DFT results

At the r2SCAN level, Hf$_3$AgCu$_2$Zn$_3$ (P$\bar{6}$2m, #189) shows an average DOS within approximately ±0.2 eV of the Fermi level of 0.535 states/eV per atom.
According to r2SCAN, MgCrNi$_6$ (P4/mmm, #123) has a hyperbolic spectral bandwidth Δ(ħω) of 0.00 eV and an absorptive part ε$_2$ of the interband dielectric function averaged from 800 to 2500 nm of 56.
According to WC, Co$_2$Pt (P$\bar{3}$m1, #164) (+2% biaxial strain parallel to (0001)) has a volume per atom of 12.8 A^3/atom.
According to r²SCAN+rVV10, C$_{12}$H$_{13}$CuNO$_3$ (P$\bar{1}$, #2) has a hull distance of 204 meV/atom, a cohesive energy of 4.89 eV atom⁻¹ and a ρ$_{calc}$ of 1.67 g/cm3.
According to r²SCAN+rVV10, a dilute Cu solute in In$_4$Sb$_3$As (P$\bar{4}$3m, #215) (remark: it replaces In; with a chemical potential of -0.4 eV for the replaced atom) has a solution energy referenced to the solute's elemental chemical potential of 1.12 eV.
According to r²SCAN-L, Mo5CuAl2 (P-4m2) has an average DOS within approximately ±0.2 eV of the Fermi level of 0.619 states/eV per atom.
According to r²SCAN+rVV10 shifted to the HSE06 gap, Tl$_3$Ce$_2$PuS$_6$ (C2/m, #12) has a calculated absorption onset relative to the band gap of 0.20 eV, a threshold energy for direct absorption of 10 per micrometer of 4.26 eV, an absorption coefficient at 589 nm from direct transitions of 0.00 per μm and an ideal solar cell efficiency η (thickness L = 0.5 μm, direct absorption) of 5.4 %.
At the r2SCAN level, Ca$_4$RuIn (C2/c, #15) shows an interband part of Im ε(ω) at a photon energy of 0.5 eV of 41, an interband part of Im ε(ω) at a photon energy of 0.75 eV of 36, an interband part of Im ε(ω) at a photon energy of 1 eV of 36, an interband part of Im ε(ω) at a photon energy of 1.25 eV of 30, an interband part of Im ε(ω) at a photon energy of 1.5 eV of 22 and an interband part of Im ε(ω) at a photon energy of 2 eV of 14.
At the r²SCAN + SOC level, ZrNb$_2$Fe$_9$ (R$\bar{3}$m, #166) shows a μ$_{orb}$ of Nb (spins ∥ c) of -0.016 μ_B and a m$_{orb}$(Nb) for M ∥ a of -0.017 μ_B.
According to r²SCAN+rVV10 with HSE06 band edges, O$_{Sb}$ in Al$_2$SbAs (I$\bar{4}$2d, #122) (growth conditions giving the lowest defect formation energy) (remark: further charges may be stable) has an energy of defect formation with the Fermi level at the gap centre of 3.43 eV.
At the r2SCAN level, Bi$_2$OS$_2$ (Ibam, #72) (+1.5% [100]/[001] shear strain) shows a minimum optical phonon frequency ω$_{min}$ at the Γ point (imaginary modes negative) of -67.68 cm^-1, a one-third of the trace of the high-frequency dielectric tensor of 10.67 and a directionally averaged long-wavelength refractive index of 3.266.
According to r²SCAN+U, Cu$_2$GeO$_4$ (P4$_2$/mcm, #132) has a ρ$_{calc}$ of 5.37 g/cm3 and an energy relative to the most stable decomposition products of 93 meV/atom.
According to PBEsol, AuCuF$_6$ (R$\bar{3}$, #148) has a calculated energy gap between occupied and unoccupied states of 0.066 eV.
According to r²SCAN+rVV10, GaTe (gallium telluride) (R3m, #160) has a bulk modulus B$_0$ of 26 GPa. Measurements on GaTe (C2/m) find a bulk modulus of 36.1 GPa (high-pressure diffraction).
According to DD-r²SCANH, kawazulite (Bi$_2$Te$_2$Se) (+1.8% [11$\bar{2}$0]/[1$\bar{1}$00] shear strain) has a calculated minimum direct energy gap of 0.683 eV. In experiments on Bi2Te2Se (R-3m), the band gap is 0.3 eV (n-type).
According to r2SCAN, AgAs$_2$O$_6$ (C2/m, #12) has a hole effective mass along a direction 16° from [10$\bar{1}$] of 0.73 m0 and a b-axis hole effective mass of 0.99 m0.
According to HSE06 + SOC, electrons in Mg$_4$B$_6$O$_{12}$S (I$\bar{4}$3m, #217) has a S at carrier concentration 1e+18 cm⁻³ and T = 900 K of -550 μV/K, a S at carrier concentration 1e+19 cm⁻³ and T = 900 K of -353 μV/K and a S at carrier concentration 1e+20 cm⁻³ and T = 900 K of -169 μV/K.
According to MACE-MPA-0 (machine-learned potential), GaPOSe$_3$ (P1, #1) has a formation energy from the elements of -0.71 eV atom⁻¹.
At the r2SCAN level, CsP$_4$N$_7$ (Pnma, #62) shows a Fröhlich coupling constant α for electrons of 1.55, a polaronic binding energy of a conduction electron of 157 meV, a hole Fröhlich coupling constant of 2.31 and a polaron binding energy for holes of 235 meV.
At the r2SCAN level, benitoite-type TlGe$_3$TaO$_9$ shows a non-SOC r2SCAN band gap of 4.40 eV.
At the r2SCAN level, ScRhZn (P-62m) shows a n(Sc 3d) per atom summed over filled states of 1.9, an occupied Sc 3d band centre relative to E$_F$ of -2.32 eV, a n(Rh 4d) per atom summed over filled states of 8.6, an occupied Rh 4d band centre relative to E$_F$ of -2.65 eV, a n(Zn 3d) per atom summed over filled states of 10 and an occupied Zn 3d band centre relative to E$_F$ of -7.41 eV.
According to r²SCAN+rVV10, InGa$_2$N$_3$(010) (Cmc2$_1$, #36) has a VBM depth below vacuum of 5.64 eV.
At the r²SCAN+rVV10 level, Li2CeI8 (C2/m) shows a formation energy from the elements of -1.01 eV atom⁻¹.
According to HSE06, Ag$_2$PO$_3$F (silver monofluorophosphate) (C2/c, #15) has a calculated energy band gap of 2.67 eV.